| formula | space group | case | method | remark | result | observed |
|---|---|---|---|---|---|---|
| AgH2Rh2 | I4/mmm | - | r²SCAN | - | heat of formation 0.08 eV per atom | - |
| orthorhombic GaLiSe2 | - | - | GGA-PBE | - | volume per atom 24.1 Å^3/atom | volume = 22.98 Å³/atom (diffraction) |
| O4PY | I41/amd | at the lattice parameters of YVO4 | GGA-PBEsol | - | min. optical phonon freq. at Γ (imag. as negative) 147.2 cm^-1 | - |
| hexagonal Br3La | - | - | r²SCAN+rVV10 | - | volume per atom 30.9 Å^3/atom | volume = 30.98 Å³/atom (diffraction) |
| WSTe | P-3m1 | - | PBE+D3(BJ) | doubtful: the gap is so narrow that the bands may be crossed or inverted | calculated smallest direct gap 0.248 eV | - |
| zinc-blende HgSe | - | - | r²SCAN | - | unit-cell parameter a 6.193 Å; ρ 7.818 g/cc; avg. NN distance rNN 2.682 Å; shortest Hg–neighbor distance in the first coordination shell 2.682 Å; distance from Hg to its farthest first-shell neighbor 2.682 Å | a = 6.07 Å (zinc blende, 300 K), density = 8.239 g/cm³ (tiemannite, X-ray) |
| Ag3Ca2Zn14 | R3m | - | r²SCAN | - | net magnetization 0.00 μB/atom | - |
| Cd3HgS4 | P-43m | - | LDA | - | mixing energy relative to HgS and CdS in the F-43m structure 2.532 meV/atom | - |
| Cd2SeTe | P3m1 | arsenic atom occupying a tellurium lattice site (As_Te), 1 out of 9 | SevenNet-l3i5+D3(BJ) (machine-learned potential) | - | substitution energy 1.04 eV | - |
| Mg3O4Zn | Pm-3m | biaxially strained by -1% in the (001) plane | PBE0@PBE | - | calculated bandgap energy 4.97 eV | - |
| CaCuSb | P63/mmc | - | PET-MAD-S 1.6 (machine-learned potential) | - | heat of formation -0.79 eV per atom | - |
| B2F7Rb | C2/c | - | r²SCAN+rVV10 | without LO-TO splitting | highest phonon wavenumber at q = 0 (without LO–TO splitting) 1295 cm^-1 | - |